Computed values

monoclinic Zr4Ir3Pd (space group Pm) was studied in r2SCAN, where its energy above hull equals 4 meV/atom, its cohesive energy equals 6.94 eV/atom, its states at Fermi level equals 0.74 per eV per atom, its unenhanced Sommerfeld coefficient equals 14.00 mJ/(mol K²), its density equals 11.74 g/cm³ and its formation energy with spin-orbit coupling equals -0.905 eV/atom. orthorhombic KAgNpS3 (space group Cmcm) was studied in r2SCAN, where its isochoric heat capacity (50 K) equals 52.8 J/(mol K), its isochoric heat capacity (100 K) equals 97.8 J/(mol K), its isochoric heat capacity (200 K) equals 131.4 J/(mol K), its isochoric heat capacity (298 K) equals 141.0 J/(mol K), its isochoric heat capacity (600 K) equals 147.6 J/(mol K) and its isochoric heat capacity (1000 K) equals 148.8 J/(mol K). rhombohedral InAlS3 (space group R3c) was studied in PET-OMAD-S (machine-learned potential), where its lowest optical phonon at the zone centre (negative if imaginary) equals 90.69 cm⁻¹, its mean linear thermal expansion coefficient at 300 K equals 7.516 10⁻⁶/K, its mean Grüneisen parameter at 300 K equals 0.999, its heat capacity at constant pressure at 300 K equals 112.70 J/(mol K) and its entropy at 298.15 K equals 137.25 J/(mol K). Within PBEsol, hexagonal Mg3N2 (space group P63/mmc) is found to have a lowest optical phonon at the zone centre (negative if imaginary) of 138.0 cm⁻¹, a mean linear thermal expansion coefficient at 300 K of 8.104 10⁻⁶/K, a thermal expansion coefficient across the c axis at 300 K of 8.860 10⁻⁶/K, a thermal expansion coefficient along the c axis at 300 K of 6.591 10⁻⁶/K, a mean Grüneisen parameter at 300 K of 1.098 and a heat capacity at constant pressure at 300 K of 95.00 J/(mol K). In experiments on Mg3N2 (Ia-3), the linear thermal expansion coefficient is 11.4 10⁻⁶/K (film, 100 nm, 300 to 900 K, X-ray diffraction) and the heat capacity is 25 cal/(mol K) (298.15 K). Within r2SCAN, trigonal YbMn2As2 (space group P-3m1) is found to have an energy above hull of 0.0 meV/atom, a cohesive energy of 3.78 eV/atom, a states at Fermi level of 0.16 per eV per atom, an unenhanced Sommerfeld coefficient of 1.90 mJ/(mol K²), a density of 6.94 g/cm³ and a formation energy with spin-orbit coupling of -0.929 eV/atom. Within r²SCAN+rVV10, Ga3AsSe3 (space group Cm) is found to have a vibrational entropy (50 K) of 33.6 J/(mol K), a vibrational entropy (100 K) of 90.3 J/(mol K), a vibrational entropy (200 K) of 182.7 J/(mol K), a vibrational entropy (298 K) of 246.4 J/(mol K), a vibrational entropy (600 K) of 364.0 J/(mol K) and a vibrational entropy (1000 K) of 452.2 J/(mol K). hexagonal Co7Ge4 (space group P-6m2) was studied in r2SCAN, where its energy above hull equals 115 meV/atom, its cohesive energy equals 4.38 eV/atom, its states at Fermi level equals 0.64 per eV per atom, its unenhanced Sommerfeld coefficient equals 16.5 mJ/(mol K²) and its density equals 8.66 g/cm³. Ni3AgCoCuSn2 (space group Pm) was studied in PBEsol+DMFT, where its electronic heat capacity coefficient γ equals 22.464 mJ/(mol K²). Within a learned potential, harmonic, at constant volume, on a structure that the potential relaxed and DFT didn't, orthorhombic BiAsO3 (space group Pna21) is found to have a harmonic heat capacity at 298 K by a learned potential of 98.0 J/(mol K). CaPt2Cu3 (space group P6/mmm) was studied in r2SCAN, where its energy above hull equals 75 meV/atom, its cohesive energy equals 4.63 eV/atom, its states at Fermi level equals 0.34 per eV per atom, its unenhanced Sommerfeld coefficient equals 4.80 mJ/(mol K²), its density equals 10.71 g/cm³ and its formation energy with spin-orbit coupling equals -0.418 eV/atom. hexagonal SrPt3Sn2 (space group P6/mmm) was studied in r2SCAN, where its energy above hull equals 125 meV/atom, its cohesive energy equals 4.90 eV/atom, its states at Fermi level equals 0.76 per eV per atom, its unenhanced Sommerfeld coefficient equals 10.74 mJ/(mol K²), its density equals 11.83 g/cm³ and its formation energy with spin-orbit coupling equals -0.635 eV/atom. A 2D slab of monoclinic VSnS2Se2 (space group P2/m) (N = 2 layers) was studied in PBEsol+DMFT (remark: doubtful: the cells may differ in a second way, such as a distortion that only some of them made, so their differences needn't come from the stated change), where its electronic heat capacity coefficient γ equals 13.014 mJ/(mol K²). CrSi (space group Pm-3m) was studied in PBEsol+DMFT, where its electronic heat capacity coefficient γ equals 22.42 mJ/(mol K²). orthorhombic TiPTe (space group Immm) was studied in r2SCAN, where its energy above hull equals 68 meV/atom, its cohesive energy equals 4.26 eV/atom, its states at Fermi level equals 0.10 per eV per atom, its unenhanced Sommerfeld coefficient equals 0.69 mJ/(mol K²), its density equals 5.65 g/cm³ and its formation energy with spin-orbit coupling equals -0.806 eV/atom. Within PBEsol+DMFT, tetragonal YMo2Al4 (space group I4/mmm) is found to have an electronic heat capacity coefficient γ of 9.569 mJ/(mol K²). monoclinic ScRhZn11 (space group C2/m) was studied in r2SCAN, where its energy above hull equals 43 meV/atom, its cohesive energy equals 2.22 eV/atom, its states at Fermi level equals 0.34 per eV per atom, its unenhanced Sommerfeld coefficient equals 10.3 mJ/(mol K²) and its density equals 7.50 g/cm³.